DFT results

Experimentally, LiZnN (F-43m) at ambient pressure has a band gap of 1.98 eV (photoacoustic spectroscopy). Within LDA, Nowotny–Juza LiZnN (external pressure of 15 GPa) is found to have a calculated bandgap energy of 1.4 eV.

Within r2SCAN, rutile TaO2 [P42/mnm] is found to have a lowest of the three principal plasma energies of 3.06 eV, a total solar absorptance of a smooth, flat surface of 53 %, a Q_LSP (−ε′/ε″) at 1550 nm of 6.24, a spectral reflectance at 1550 nm of 91 %, a 1550 nm reflectivity contrast between light polarizations of 8 points and a principal plasma energy ratio ħω_p,mid/ħω_p,max of 0.42.

In experiments on MoP (P-6m2) at ambient pressure, the volume is 14.35 Å³/atom (diffraction). WC-type MoP (external pressure of 4 GPa) was studied in vdW-DF-C09, where its volume equals 14 Å3/atom.

K4Na2TeO6 [P21/c] was studied in r2SCAN, where its formation energy equals -1.6 eV/atom.

Within PBE, B2 TiRu [Pm-3m, cubic] (external pressure of 3 GPa) is found to have an electronic DOS in a window of about ±0.2 eV centered on the Fermi energy of 0.258 states/eV per atom, a ⟨v_F⟩ of 7.159 10⁵ m/s, an intraband plasma frequency ω_p (isotropic average) of 4.840 eV and an orientation-averaged ρλ product of 14.95 10⁻¹⁶ Ω m².

In the lab, NbF5 (monoclinic, C2/m) shows a density of 3.54 g/cm³ (single crystal). Within r2SCAN, monoclinic NbF5 [C2/m, monoclinic] is found to have a crystallographic density D_x of 3.52 g/cm³, a decomposition energy ΔE_d (compound minus competing phases) of 22 meV per atom and an energy of cohesion of 5.12 eV/atom.

rhombohedral ScNbN2 [R-3m, rhombohedral] was studied in r2SCAN, where its crystallographic density D_x equals 6.35 g/cm³, its energy of cohesion equals 6.80 eV/atom and its DOS at E_F equals 0.014 per eV per atom.

Within PBE, tetragonal ScSF [P4/nmm, tetragonal] (spin polarisation off) is found to have a modulus of rigidity (G) of 56 GPa and an E of 144 GPa.

Within PET-OMAD-S (machine-learned potential), delafossite YCuO2 [R-3m] is found to have a bulk modulus K of 124 GPa.

Within PBE, filled skutterudite ThFe4P12 is found to have a crystallographic density D_x of 5.77 g/cm³, a decomposition energy ΔE_d (compound minus competing phases) of -63 meV per atom and an energy of cohesion of 4.67 eV/atom.

Measurements on FeTi2S4 (heideite, C2/m) find a density of 3.95 g/cm³. Within r2SCAN, FeTi2S4 [Fd-3m] is found to have a crystallographic density D_x of 3.61 g/cm³, a decomposition energy ΔE_d (compound minus competing phases) of 39 meV per atom, an energy of cohesion of 4.99 eV/atom and a DOS at E_F of 0.74 per eV per atom.

When CsCl (Pm-3m) is measured, the highest zone-centre phonon is 101 cm⁻¹ (film, far-infrared transmission). Within PET-OMAD-S (machine-learned potential), B2 CsCl (external pressure of 4.5 GPa) (remark: without LO-TO splitting) is found to have a highest optical phonon frequency at Γ of 142 1/cm.